Calculated properties

formula  space group  system  functional  volume [Å³ per atom]  expt.
As3PS3  Pnma  -  r²SCAN+D4  26  -
Pr2NiMnO6 (praseodymium nickel manganese oxide)  P2_1/c  -  r²SCAN+U  12  -
Ge-I  -  under 0.5 GPa  Tersoff (force field)  22  Ge (Fd-3m) at ambient pressure: volume 22.64 Å³/atom (298 K, diffraction)
In2TeO6  P42/mnm  -  r²SCAN+rVV10  12  -
antiperovskite Ca3NBi  Pm-3m  -  PBEsol  23  volume 23.36 Å³/atom (diffraction)
wurtzite GaAs  P63mc  -  HSE06  23  GaAs (F-43m): volume 22.59 Å³/atom (diffraction)
Li2CuNbO4  Cmcm  no spin  r2SCAN  12  -
D022 TiAl3  I4/mmm  -0.8% [001] uniaxial strain  PBE  16  -
RbNbOCl4  C2  -  HSE06+D3  24  -
LiOH·H2O  C2/m  -  r²SCAN+rVV10  7  volume 7.59 Å³/atom (diffraction)
Zr2CN  P4/nmm  2/2 superlattice  PET-OMat-S (machine-learned potential)  13  -
Li2NiPtO4 (lithium nickel platinum oxide)  P2/m  -  HSE06  9  -
ordered Sn0.25Ge0.75  P-3m1  +4.5% biaxial strain parallel to (0001)  PBE  29  -
spinel ZnIn2O4  Fd-3m  -  PET-OMat-S (machine-learned potential)  13  -
NaCl-type YSe  -  -  PBEsol  23  volume 23.76 Å³/atom (diffraction)
beta-As2Te3  -  -  r²SCAN+D4  29  As2Te3 (C2/m): volume 28.25 Å³/atom (diffraction)